Crystal & Symmetry & System & measured & Functional & Result \\
\hline
BiSnPt6 & P4/mmm & - & - & DFT-r2SCAN & imaginary part of the dielectric constant due to interband transitions at 0.5 eV 31; imaginary part of the dielectric constant due to interband transitions at 0.75 eV 27; imaginary part of the dielectric constant due to interband transitions at 1 eV 25; imaginary part of the dielectric constant due to interband transitions at 1.25 eV 16; imaginary part of the dielectric constant due to interband transitions at 1.5 eV 17; imaginary part of the dielectric constant due to interband transitions at 2 eV 35 \\
Li2KSbS4 & I-42m & under +3% shear between [110] and [001] & - & DFT-PBEsol & lowest optical phonon frequency at Γ (imaginary shown as negative) 82.06 cm⁻¹; relative permittivity εr (electronic contribution, averaged over directions) 4.725; mean long-wavelength refractive index 2.174 \\
SnGe3Si6 & I-4m2 & -3% [110] uniaxial strain, lateral dimensions fixed & - & PET-MAD-S 1.6 (machine-learned potential) & lowest optical phonon frequency at Γ (imaginary shown as negative) 66.32 cm⁻¹ \\
GaCuNb2 & P4/mmm & - & - & DFT-r2SCAN & Vzz at the Nb nucleus 5.73 ×10²¹ V/m²; η of the EFG at Nb 0.76; Nb quadrupolar coupling constant CQ (absolute value) 44.4 MHz; highest pure quadrupole resonance frequency of niobium 7.04 MHz; Vzz at the Cu nucleus -4.07 ×10²¹ V/m²; η of the EFG at Cu 0.00 \\
Sc2YSbO7 & Cmcm & Cl interstitial (Cl_i) & - & r2SCAN, against HSE06's band edges & donor ionization energy 3.12 eV; acceptor transition level relative to the valence band maximum 2.68 eV; energy separation between the deepest defect level and the nearest band edge 2.66 eV \\
Sb2Se2S & R-3m & NSP calculation & Sb2Se2S (alloy, Pnma): band gap = 1.25 eV (nanostructure, optical absorption) & HSE06+D3 & calculated smallest direct gap 0.11 eV; crystal density 5.81 g cm⁻³ \\
AlMo14W & P4/mmm & - & - & DFT-r2SCAN & bare plasma frequency ωpl 4.35 eV; square root of the mean-square Fermi velocity 4.93 ×10⁵ m/s; bulk resistivity × electron mean free path 14.0 ×10⁻¹⁶ Ω m²; minimum unscreened plasma frequency 4.34 eV; max. plasma freq. 4.37 eV; ρλ product along the best axis 13.9 ×10⁻¹⁶ Ω m² \\
Ibam SiS2(100) on R3m MoS2(0001) & - & - & - & r2SCAN+rVV10 with HSE06 band edges & valence-band edge of SiS2 above that of MoS2 -1.26 eV; conduction-band edge of SiS2 above that of MoS2 1.20 eV \\
FeBiO3 & C2/c & - & - & r2SCAN+U & first moment of the normalized bismuth partial phonon density of states 99 cm⁻¹; first moment of the normalized iron partial phonon density of states 242 cm⁻¹; first moment of the normalized oxygen partial phonon density of states 381 cm⁻¹ \\
C9H3FMn2O6 & C2/c & - & - & r2SCAN+rVV10 & m*h,b 3.6 mₑ; hole effective mass mh* at 19° from the (001) normal 6.9 mₑ; effective mass of holes at 19° to the a-axis 26 mₑ \\
Zn3AgPd & P21/m & - & - & DFT-r2SCAN & ratio of absorption cross-section to particle volume for a small sphere suspended in water at wavelengths of 400 to 700 nm 27 μm²/μm³; ratio of absorption cross-section to particle volume for a small sphere suspended in water at wavelengths of 700 to 1350 nm 2.4 μm²/μm³ \\
LiCuAl2S4 & I-4 & - & - & DFT (LDA) & lowest optical phonon frequency at Γ (imaginary shown as negative) 99.80 cm⁻¹; relative permittivity εr (electronic contribution, averaged over directions) 5.685; mean long-wavelength refractive index 2.384; Δn (ne − no) -0.026 \\
CdAg2SiSe4 & I-42m & - & - & DFT-r2SCAN & E_f -0.44 eV/atom \\
Ca3Ni3As4O16 & P21/c & - & - & r2SCAN+U & valence-band separation Ev1 − Ev2 within the VBM spin channel 0.00 eV \\
YMg4La3 & P4/mmm & - & - & DFT-HSE06 & calculated band-gap energy 0.00 eV \\
RbH5P2O8 & C2/c & n-type carriers & - & HSE06+SOC & (PF/τ)_max (300 K) 3.0 ×10¹⁰ W/(m K² s); (PF/τ)_max (600 K) 8.4 ×10¹⁰ W/(m K² s); (PF/τ)_max (900 K) 15 ×10¹⁰ W/(m K² s) \\